1. Ni2CuAuTe8 [C2/m]: rev-vdW-DF2 V/N 24.0 Å^3/atom
2. NaYCr2O8 [I-4m2]: r²SCAN V/N 13.2 Å^3/atom
3. Co6InN3 [Cm]: r²SCAN V/N 11.1 Å^3/atom
4. TlNiInI6 [P312]: r2SCAN+U V/N 40.3 Å^3/atom
5. LiVRuGe [F-43m]: r²SCAN V/N 12.9 Å^3/atom
6. Ca8N4S [F-43m]: r²SCAN V/N 22.4 Å^3/atom
7. CuPb2As3 [Cc]: PBEsol V/N 27.0 Å^3/atom
8. V5PS3 [Cm]: r²SCAN V/N 14.3 Å^3/atom
9. InTaS4 [P63/mmc]: r2SCAN+rVV10 V/N 21.0 Å^3/atom
10. Cs2Au2NpTe4 [C2/m]: r2SCAN+rVV10 V/N 36.7 Å^3/atom
11. Ta2AgCl12 [P-1]: rVV10 V/N 25.3 Å^3/atom
12. WPdNi4 [F-43m]: r²SCAN V/N 11.8 Å^3/atom
13. ZrPt2SSe5 [P3m1]: HSE06+D3(BJ) V/N 20.2 Å^3/atom
14. CsK2ScP2O8 [P-3m1], -1.2% [11-20] uniaxial strain: HSE06 V/N 14.9 Å^3/atom; vs measured: unstrained CsK2ScP2O8 (P-3m1): volume = 14.72 Å³/atom (293 K, diffraction)
15. La3Al2Si4 [C2/m]: r²SCAN V/N 22.3 Å^3/atom
16. MnPt3Sb8 [R-3]: r²SCAN V/N 23.2 Å^3/atom
17. GaAlN2 [P4/mmm], -2% biaxial strain in the (100) plane: PET-MAD-S 1.6 (machine-learned potential) V/N 8.5 Å^3/atom
18. MoSe2 [C2/m], at 2 GPa: GFN1-xTB (tight binding) (remark: doubtful: it relaxed to a cell whose proportions differ from the given one's by over 8%) V/N 19.5 Å^3/atom
19. caesium lead iodide [Cmcm]: r²SCAN V/N 47.0 Å^3/atom; vs measured: CsPbI3 (Pnma): volume = 44.39 Å³/atom (293 K, diffraction)
20. CoCu2Al4 [C2/m], +3% biaxial strain in the (001) plane: PBEsol V/N 13.4 Å^3/atom
21. KLi3TiO4 [P-1]: r²SCAN V/N 11.7 Å^3/atom
22. AgNb2Se4 [P3m1]: r2SCAN+rVV10 V/N 21.3 Å^3/atom
23. Rb3PaPu2Te6 [C2/m]: r2SCAN+rVV10 V/N 38.7 Å^3/atom
24. Ba2InSi [Amm2]: r²SCAN V/N 36.8 Å^3/atom
25. Na2ThP2 [P-3m1], +1.5% [0001] uniaxial strain: r²SCAN V/N 24.8 Å^3/atom
26. Mg2SeTe [P3m1], pressurized to 6 GPa: PET-OMAD-S (machine-learned potential) V/N 26.2 Å^3/atom
27. MgZnAl [I4mm]: rev-vdW-DF2 V/N 17.4 Å^3/atom
28. AlTa2O6 [Cmmm]: r2SCAN0 V/N 10.6 Å^3/atom
29. Fe6InSb [P4/mmm], biaxially strained by +1.2% in the (001) plane: r²SCAN V/N 14.2 Å^3/atom
30. Nb3Cr8Al [P3m1]: r²SCAN V/N 13.5 Å^3/atom
31. Cu2GaAlTe4 [I-42m]: r2SCAN+rVV10 V/N 27.0 Å^3/atom
32. Zr0.743Po0.257O2 [Fm-3m], random alloy: r²SCAN (remark: The cell didn't keep the structure that is given, since its atoms lie 0.38 Å (rms) from their sites, so its values are those of a distorted form) V/N 12.1 Å^3/atom